formula & symmetry & case & method & remark & result & observed \\
\hline
rhombohedral In3Bi3S8 & No. 166 & electrons & r²SCAN + SOC & The undoped crystal's own electrons and holes change the coefficient by 10 μV/K or more up to 10²⁰ per cm³ at 300 K, up to 10²¹ at 600 K and up to 10²¹ at 900 K, and the second set's often at heavier doping and lower temperature too. Those values hang on the overlap, and on giving electrons and holes the same relaxation time. r2SCAN can close a real gap. HSE06 gives these bands no gap & Seebeck coefficient at room temperature and a carrier concentration of 1e+18 cm⁻³ -3 uV/K; Seebeck coefficient at room temperature and a carrier concentration of 1e+19 cm⁻³ -3 uV/K; Seebeck coefficient at room temperature and a carrier concentration of 1e+20 cm⁻³ -3 uV/K; Seebeck coefficient at room temperature and a carrier concentration of 1e+21 cm⁻³ 0 uV/K & - \\
ScNbSi2O8 & I-4m2 & electrons & r²SCAN + SOC & - & highest power factor normalised by the relaxation time at room temperature 18 ×10¹⁰ W/(m K² s); highest power factor normalised by the relaxation time at 600 K 29 ×10¹⁰ W/(m K² s); highest power factor normalised by the relaxation time at 900 K 31 ×10¹⁰ W/(m K² s) & - \\
LiNbO3-type magnesium titanate & - & Mg interstitial, in the growth environment that most promotes this defect & r²SCAN with HSE06 band edges & further charges may be stable & charge-state +2 formation energy (EF at the VB maximum) -5.81 eV; charge-state +1 formation energy (EF at the VB maximum) -1.80 eV & - \\
tetragonal Ga4Ir3Rh & No. 123 & - & r²SCAN & - & gallium 4p occupation number per atom 2.1; occupied Ga 4p band center relative to the Fermi level -5.53 eV & - \\
hexagonal Al3NiIr2Ti3 & No. 189 & Si-on-Al substitution, 1/9 substitution & HSE12s & - & DOS within ~0.4 eV of EF 0.183 states/eV per atom & - \\
hexagonal thulium orthoferrite & No. 185 & - & r²SCAN+U and PBEsol+U & - & C11 259 GPa; C12 126 GPa; C13 138 GPa; C33 320 GPa; C44 101 GPa & - \\
gamma-erbium disilicate & - & - & Boltzmann equation in r²SCAN & - & r2SCAN BTE coherent share of κ_lat at room temperature 5.00 %; max/min LTC anisotropy at room temperature (DFT-r2SCAN + BTE) 1.33; smallest principal value of the lattice thermal conductivity tensor at room temperature from the Boltzmann transport equation with r²SCAN 5.45 W/m·K; mean phonon Γ/ω (r2SCAN, 300 K) 1.8 %; average lattice thermal conductivity at room temperature (r2SCAN) 6.1 W/m·K & Er2Si2O7 (C2/m): thermal conductivity = 4.6 W/(m K) (polycrystal, 295 K, steady-state thermoreflectance) \\
BeZnSn2As4 & I-4 & electrons & r²SCAN + SOC & The undoped crystal's own electrons and holes change the coefficient by 10 μV/K or more up to 10¹⁸ per cm³ at 900 K, and the second set's often at heavier doping and lower temperature too. Those values hang on the gap, and on giving electrons and holes the same relaxation time. r2SCAN usually makes a gap too narrow. HSE06 gives these bands a gap of 1.09 eV & maximum power factor divided by relaxation time at room temperature with a Seebeck coefficient magnitude of at least 100 μV/K 5.1 ×10¹⁰ W/(m K² s); maximum power factor divided by relaxation time at 600 K with a Seebeck coefficient magnitude of at least 100 μV/K 36 ×10¹⁰ W/(m K² s) & - \\
triclinic Y4Te4O26S4 & No. 2 & - & HSE06 & - & calculated band gap 5.1 eV & - \\
Nd(IO3)3 & P21/c & interstitial O & r²SCAN with HSE06 band edges & - & zero-phonon line energy E_ZPL for capture of a hole by the defect with charge -1 2.70 eV; relaxation energy for hole capture in charge state -1 2.43 eV & - \\
Sc5Ga4Al & P4/mmm & - & r²SCAN & - & ρλ product along the least favorable axis 27.2 ×10⁻¹⁶ Ω m² & - \\
CdGa3 & Cmmm & +2% uniaxial strain along [010] & PBEsol & - & calculated band gap 0.0 eV & - \\